DFT results

Experimentally, MgSe (rock salt, Fm-3m) has a density of 4.21 g/cm³.
Q: What does PBEsol give for orthorhombic MgSe (No. 36)?
A: The cell length a is 4.223 Å, the lattice constant b is 7.304 Å, the c-axis lattice parameter is 6.780 Å, the calculated density is 3.280 g/cm3, the mean NN distance is 2.569 Å and the mean separation ⟨d⟩ between selenium and its 4 closest neighbors is 2.571 Å.

Task: estimate the LDA result for a lead-for-gallium substitution (site 2 of 5) in monoclinic Ga5AlP5As (No. 6) (10% Pb substitution).
Answer: cell length a 6.749 Å, lattice constant b 3.886 Å, c-axis lattice parameter 9.519 Å, average bond length at the dopant site (4 nearest neighbors) 2.620 Å and change in average atomic volume 3.466 %

When BP (F-43m) is measured, a = 4.534 Å (zinc blende, single crystal, X-ray diffraction) and the density is 2.97 g/cm³ (cubic).
Q: What does PBEsol give for zinc blende BP (No. 216)?
A: The cell length a is 4.518 Å, the calculated density is 3.010 g/cm3, the mean NN distance is 1.956 Å, the minimum distance from B to its nearest neighbors is 1.956 Å and the distance from B to its farthest first-shell neighbor is 1.956 Å.

Task: estimate the PBE result for a cadmium-for-copper substitution in tetragonal CuZnAl4 (No. 97) (1 out of 4).
Answer: cell length a 6.222 Å, c-axis lattice parameter 5.063 Å, average bond length at the dopant site (10 nearest neighbors) 2.775 Å and change in average atomic volume 4.130 %

Task: estimate the PBEsol result for an arsenic-for-sulfur substitution (7-fold site) in orthorhombic Cs2S3 (No. 36) (5.56% As substitution).
Answer: cell length a 7.603 Å, lattice constant b 11.06 Å, c-axis lattice parameter 7.977 Å, average distance from the dopant atom to the nearest neighboring atom 2.187 Å and change in average atomic volume 1.781 %

Experimentally, Ca2AsI (R-3m) has a = 4.397, c = 22.29 Å (diffraction).
Q: What does PBEsol give for Ca2AsI (R-3m)?
A: The cell length a is 4.334 Å, the c-axis lattice parameter is 22.05 Å, the calculated density is 3.916 g/cm3 and the mean NN distance is 3.004 Å.

Experimentally, BaZn (Pm-3m) has a = 4.09 Å (CsCl type).
Q: What does r2SCAN give for cubic BaZn (No. 221)?
A: The cell length a is 4.080 Å, the calculated density is 4.955 g/cm3 and the mean NN distance is 3.534 Å.

Task: estimate the PBEsol result for trigonal ScInGaN3 (No. 156).
Answer: cell length a 3.163 Å, c-axis lattice parameter 7.629 Å, calculated density 6.820 g/cm3, mean NN distance 2.204 Å, minimum distance from Ga to its nearest neighbors 2.167 Å and distance from Ga to its farthest first-shell neighbor 2.174 Å

As measured, LiH (Fm-3m) has a = 4.083 Å (fcc) and a density of 0.78 g/cm³ (288 to 293 K).
Q: What does PBEsol give for LiH (Fm-3m)?
A: The cell length a is 3.981 Å, the calculated density is 0.837 g/cm3, the mean NN distance is 1.990 Å and the mean separation ⟨d⟩ between lithium and its 6 closest neighbors is 1.990 Å.

Q: What does PBEsol give for trigonal ordered Sc0.5In0.5N (No. 156)?
A: The cell length a is 3.533 Å, the c-axis lattice parameter is 5.459 Å, the calculated density is 5.283 g/cm3 and the mean NN distance is 2.108 Å.

Q: What does rev-vdW-DF2 give for a sheet of Ge2SbBiSe5 (two monolayers stacked with a 180° twist, selenium above deeper-lying selenium)?
A: The cell length a is 4.046 Å, the mean NN distance is 2.824 Å, the z_max − z_min of the atomic positions is 29.84 Å and the centre-to-centre interlayer spacing is 16.32 Å.

In experiments on RuO2 (P42/mnm), a = 4.51, c = 3.11 Å (tetragonal) and the density is 7 g/cm³.
Q: What does PBEsol give for tetragonal RuO2 (No. 136)?
A: The cell length a is 4.466 Å, the c-axis lattice parameter is 3.092 Å, the calculated density is 7.166 g/cm3, the mean NN distance is 1.933 Å, the minimum distance from Ru to its nearest neighbors is 1.933 Å and the distance from Ru to its farthest first-shell neighbor is 1.972 Å.

Task: estimate the PBEsol result for rhombohedral CaCd (No. 166).
Answer: cell length a 5.333 Å, c-axis lattice parameter 6.528 Å, calculated density 4.726 g/cm3, mean NN distance 3.264 Å and mean separation ⟨d⟩ between cadmium and its 8 closest neighbors 3.265 Å

Q: What does LDA give for monoclinic ordered Sb2Se0.5Te2.5 (No. 12) (uniaxial [100] strain of -1.5%)?
A: The cell length a is 19.42 Å, the lattice constant b is 4.225 Å, the c-axis lattice parameter is 7.327 Å, the calculated density is 6.702 g/cm3, the mean NN distance is 2.993 Å and the minimum distance from Te to its nearest neighbors is 2.977 Å.

Experiment gives Zn (distorted hcp, P63/mmc) at ambient pressure a density of 7.13 g/cm³. Experiment gives Zn (hcp, P63/mmc) at ambient pressure a = 2.665, c = 4.947 Å (298 K).
Q: What does PBEsol give for hexagonal close-packed Zn (under an applied pressure of 15 GPa)?
A: The cell length a is 2.530 Å, the c-axis lattice parameter is 4.504 Å, the calculated density is 8.694 g/cm3, the mean NN distance is 2.530 Å, the minimum distance from Zn to its nearest neighbors is 2.530 Å and the distance from Zn to its farthest first-shell neighbor is 2.684 Å.

Task: estimate the PBEsol result for tetragonal ordered Cd0.5Zn0.5S (No. 115).
Answer: cell length a 3.928 Å, c-axis lattice parameter 5.654 Å, calculated density 4.606 g/cm3, mean NN distance 2.380 Å, minimum distance from Cd to its nearest neighbors 2.508 Å and distance from Cd to its farthest first-shell neighbor 2.508 Å

In the lab, ZnO (P63mc) at ambient pressure shows a = 3.25, c = 5.206 Å. In the lab, ZnO (zincite, P63mc) at ambient pressure shows a density of 5.68 g/cm³ (from specific gravity).
Task: estimate the PBEsol result for ZnO (under an applied pressure of 8 GPa).
Answer: cell length a 3.185 Å, c-axis lattice parameter 5.140 Å, calculated density 5.985 g/cm3, mean NN distance 1.941 Å, minimum distance from Zn to its nearest neighbors 1.941 Å and distance from Zn to its farthest first-shell neighbor 1.948 Å

Experimentally, PbSb2O6 (P-31m) has a = 5.298, c = 5.375 Å (hexagonal, X-ray diffraction).
Task: estimate the PBEsol result for rosiaite (PbSb2O6).
Answer: cell length a 5.334 Å, c-axis lattice parameter 5.366 Å, calculated density 6.866 g/cm3 and mean NN distance 2.070 Å

Task: estimate the PBEsol result for trigonal B2NP (No. 156) (+1.5% (0001) biaxial strain).
Answer: cell length a 2.919 Å, c-axis lattice parameter 4.840 Å, calculated density 3.096 g/cm3, mean NN distance 1.700 Å, minimum distance from P to its nearest neighbors 1.860 Å and distance from P to its farthest first-shell neighbor 1.970 Å

When K4ZnAs2 (R-3m) at ambient pressure is measured, a = 5.753, c = 26.866 Å (293 K, diffraction).
Q: What does r2SCAN give for rhombohedral K4ZnAs2 (No. 166) (under an applied pressure of 0.5 GPa)?
A: The cell length a is 5.676 Å, the c-axis lattice parameter is 26.66 Å, the calculated density is 2.489 g/cm3, the mean NN distance is 2.889 Å, the minimum distance from K to its nearest neighbors is 3.278 Å and the distance from K to its farthest first-shell neighbor is 3.964 Å.

Experiment gives CaSi (Cmcm) a = 4.59, b = 10.795, c = 3.91 Å (diffraction, on the paper's own axes) and a density of 2.39 g/cm³ (orthorhombic, 298 K).
Q: What does PBEsol give for CrB-type CaSi (Cmcm)?
A: The cell length a is 4.474 Å, the lattice constant b is 10.65 Å, the c-axis lattice parameter is 3.863 Å, the calculated density is 2.459 g/cm3 and the mean NN distance is 2.740 Å.

In experiments on SrZrO3 (Pnma), a = 5.811, b = 8.196, c = 5.791 Å (diffraction, on the paper's own axes) and the density is 5.458 g/cm³ (perovskite, from unit-cell volume).
Task: estimate the r2SCAN result for SrZrO3 (Pnma).
Answer: cell length a 5.844 Å, lattice constant b 8.218 Å, c-axis lattice parameter 5.801 Å, calculated density 5.408 g/cm3, mean NN distance 2.187 Å and minimum distance from Sr to its nearest neighbors 2.528 Å

In experiments on NbP (I41md), a = 3.334, c = 11.373 Å (single crystal, single-crystal X-ray diffraction) and the density is 6.5 g/cm³ (tetragonal, 298 K).
Q: What does r2SCAN give for tetragonal NbP (No. 109)?
A: The cell length a is 3.335 Å, the c-axis lattice parameter is 11.46 Å, the calculated density is 6.456 g/cm3, the mean NN distance is 2.539 Å and the shortest interatomic distance d_min is 2.539 Å.

Experimentally, NbNO (P21/c) has a = 4.97, b = 5.033, c = 5.193 Å (298 K, X-ray diffraction, on the paper's own axes).
Task: estimate the PBEsol result for baddeleyite-type NbNO (No. 14) (+3% (001) biaxial strain).
Answer: cell length a 5.102 Å, lattice constant b 5.167 Å, c-axis lattice parameter 5.082 Å, calculated density 6.221 g/cm3, mean NN distance 2.048 Å and minimum distance from Nb to its nearest neighbors 2.038 Å